Simulation summary

Within r2SCAN+rVV10, orthorhombic MoSnN2 (Pbca, orthorhombic) is found to have a formation energy of -0.34 eV/atom.
orthorhombic ZnRh2Sr2 (Immm, orthorhombic) was studied in r2SCAN, where its nearest neighbours (Rh–Zn) equals 2.56 Å and its nearest neighbours (Sr–Rh) equals 3.12 Å.
orthorhombic Mn2NbB4 (Immm, orthorhombic) was studied in PBEsol+DMFT at 600 K with a fixed double counting, where its magnetic ions' share of the states at the poorer edge of the gap by DMFT, taken as 0 if there is no gap or a wide band sets it equals 0.00 %.
Within PET-OMat-S (machine-learned potential), the (10-11) rhombohedral Ag6Pt7 surface (R-3m, rhombohedral) (d_slab = 13.5 Å) is found to have a surface energy of 1.13 J/m2.
Within r2SCAN, orthorhombic Au2Ag3Cu2 (Cmmm, orthorhombic) is found to have a field gradient Vzz (Cu) of 1.68 ×10²¹ V/m², a field gradient's asymmetry (Cu) of 0.14, a quadrupole coupling size (Cu) of 8.93 MHz and a highest NQR line (Cu) of 4.48 MHz.
La2YAlO6 (R-3) was studied in r2SCAN (remark: doubtful: two programs disagree under PBEsol), where its mean electron effective mass equals 2.97 m_e.
Within r2SCAN, a neutral Ba vacancy (site 1 of 2) in rhombohedral Ru3TaBa4O12 (R-3m, rhombohedral) (calculated in a cell of 40 atoms) is found to have a mean outward shift of the defect site's first shell of neighbours of 0.040 Å and a largest shift of a host atom of 0.255 Å.
Within r2SCAN, Ta6WMo5 (Immm) (remark: metallic, and in good metals electrons carry most of the heat) is found to have a bulk over shear modulus of 3.11, a longitudinal sound speed of 4.89 km/s, a transverse sound speed of 2.32 km/s, a mean sound speed of 2.61 km/s, a Debye temperature of 305 K and a minimum lattice thermal conductivity of 0.81 W/(m K).
Within r2SCAN, triclinic PbNa2P2O7 (P-1, triclinic) is found to have a gap slope with pressure of 28.7 meV/GPa, a calculated gap slope with log volume of -1.16 eV, a calculated least direct gap slope with log volume of -1.21 eV and a hydrostatic bulk modulus of 40.6 GPa.
tetragonal Zn4Au3PtLa2 (P-4m2, tetragonal) was studied in r2SCAN, where its permittivity at 633 nm (ε1) equals -7.6 and its permittivity at 633 nm (ε2) equals 13.
Within PBEsol+DMFT, orthorhombic IrCoTa (Pmm2, orthorhombic) is found to have a largest lasting moment of a d shell in the paramagnet of 0.255 μB, a largest instantaneous moment of a d shell of 1.481 μB and a mass enhancement of the quasiparticles of 1.286.
tetragonal AlGa4Zn4 (I4/mmm, tetragonal) was studied in r2SCAN, where its reflectance (450 nm) equals 90 %, its reflectance (550 nm) equals 88 %, its reflectance (633 nm) equals 86 % and its reflectance (650 nm) equals 85 %.
CsCuPaTe3 (Cmcm) was studied in r2SCAN+rVV10, where its energy above hull equals 0.0 meV/atom, its cohesive energy equals 4.22 eV/atom, its density equals 6.38 g/cm³ and its formation energy with spin-orbit coupling equals -0.998 eV/atom.
tetragonal Al3AgMn2 (P4/mmm, tetragonal) (under uniaxial strain of -1.5% in the [001] direction) was studied in PET-OMat-S (machine-learned potential), where its energy relative to the unstrained cell equals 1.003 meV/atom and its uniaxial stress, positive in tension equals -1.413 GPa.
Within HSE06, B1 burnt lime (under +1.8% shear between [110] and [001]) is found to have a calculated smallest direct gap of 5.700 eV, an energy relative to the unstrained cell of 1.133 meV/atom and a shear stress of 1.460 GPa. As measured, unstrained CaO (Fm-3m) has a smallest direct gap of 7.08 eV (assigned to Γ though others put the least direct gap at X, at an unstated temperature).
NbO (Pm-3m) (+1% uniaxial strain along [111]) was studied in N12, where its lowest optical phonon at the zone centre (negative if imaginary) equals 181.8 cm⁻¹.
Within r2SCAN, tetragonal TiCeGe (I4/mmm, tetragonal) (remark: metallic, and in good metals electrons carry most of the heat) is found to have a bulk over shear modulus of 1.51, a longitudinal sound speed of 4.68 km/s, a transverse sound speed of 2.77 km/s, a mean sound speed of 3.07 km/s, a Debye temperature of 322 K and a minimum lattice thermal conductivity of 0.71 W/(m K).
Holes in GaNbO4 (P2/c) was studied in r2SCAN + spin-orbit coupling, where its highest power factor over relaxation time (300 K) equals 31 ×10¹⁰ W/(m K² s), its highest power factor over relaxation time (600 K) equals 47 ×10¹⁰ W/(m K² s) and its highest power factor over relaxation time (900 K) equals 49 ×10¹⁰ W/(m K² s).
Within PET-OMat-S (machine-learned potential), perovskite potassium metatantalate (under +1.2% shear between [001] and [110]) is found to have a lowest optical phonon at the zone centre (negative if imaginary) of -33.50 cm⁻¹.
AuAgSn (F-43m) was studied in r2SCAN (remark: without LO-TO splitting), where its highest zone-center phonon frequency equals 136 cm-1.
HfZr3Ni2 (P4mm) was studied in PET-OMat-S (machine-learned potential), where its elastic constant C44 equals 42.70 GPa, its Poisson's ratio (Hill average) equals 0.357, its longitudinal speed of sound in a polycrystal equals 4.396 km/s, its transverse speed of sound in a polycrystal equals 2.072 km/s and its elastic Debye temperature equals 263.0 K.
Within r2SCAN with HSE06 band edges, K on Ba's site in BaMo4O8(PO4)2 (I-42m) (remark: further charges may be stable) is found to have a unpaired electrons (charge 0) of 1 and a unpaired electrons (charge -1) of 0.00.
Within TPSS, MgZrCu (P4/nmm) is found to have a density of states within about 0.2 eV of the Fermi level of 0.456 states/eV per atom.
Within r2SCAN+rVV10, orthorhombic Hg3K2Ge2S8 (Aea2, orthorhombic) is found to have a field gradient Vzz (K) of -0.52 ×10²¹ V/m², a field gradient's asymmetry (K) of 0.63, a quadrupole coupling size (K) of 0.758 MHz, a highest NQR line (K) of 0.404 MHz, a field gradient Vzz (Ge) of -3.56 ×10²¹ V/m² and a field gradient's asymmetry (Ge) of 0.85.
monoclinic CdAgBaCl6 (C2, monoclinic) was studied in r2SCAN+rVV10, where its mean Bader basin volume (Ag) equals 16.8 Å³, its mean Bader basin volume (Ba) equals 28.2 Å³, its mean Bader basin volume (Cd) equals 15.9 Å³ and its mean Bader basin volume (Cl) equals 32.2 Å³.
Within r2SCAN+rVV10 with HSE06 band edges, a Li substitutional on Ge in α-germanium(II) telluride (R3m, rhombohedral) (under the most favorable growth conditions for the defect) is found to have a formation energy with Fermi level in mid gap of -0.27 eV.
Within r2SCAN, tetragonal HfMgSc2 (P4/mmm, tetragonal) is found to have a permittivity at 633 nm (ε1) of -3.0 and a permittivity at 633 nm (ε2) of 22.
tetragonal InPd2Ti2Sb (I-42d, tetragonal) (evaluated at temperature T = 300 K) was studied in r2SCAN, where its lattice thermal conductivity equals 12 W/(m K), its isotopically pure lattice thermal conductivity equals 12 W/(m K), its lattice thermal conductivity in 100 nm grains equals 5.5 W/(m K), its lattice thermal diffusivity equals 5.9 mm²/s, its isochoric heat capacity equals 1.99 MJ/(m³ K) and its heat capacity weighted anharmonic linewidth percent of frequency equals 0.66.
Within HSE06, rhombohedral Sb (R-3m) (-1% biaxial strain in the (11-20) plane) (remark: doubtful: the k-mesh, or the interpolation on it, may be too coarse) is found to have a density of states within about 0.2 eV of the Fermi level of 0.051 states/eV per atom.
Nb4Ni2N (Fd-3m) was studied in r2SCAN, where its nearest neighbours (Nb–N) equals 2.15 Å and its nearest neighbours (Nb–Ni) equals 2.48 Å.
Within PBE0, monoclinic Ta2Sr2K2Cs3O8F3 (C2/m, monoclinic) is found to have a net magnetic moment of 0.00 μB/atom.
Within mBEEF, the (001) orthorhombic NiScMg surface (Cmcm, orthorhombic) (d_slab = 5.7 Å) is found to have a density of states within about 0.2 eV of the Fermi level of 0.752 states/eV per atom.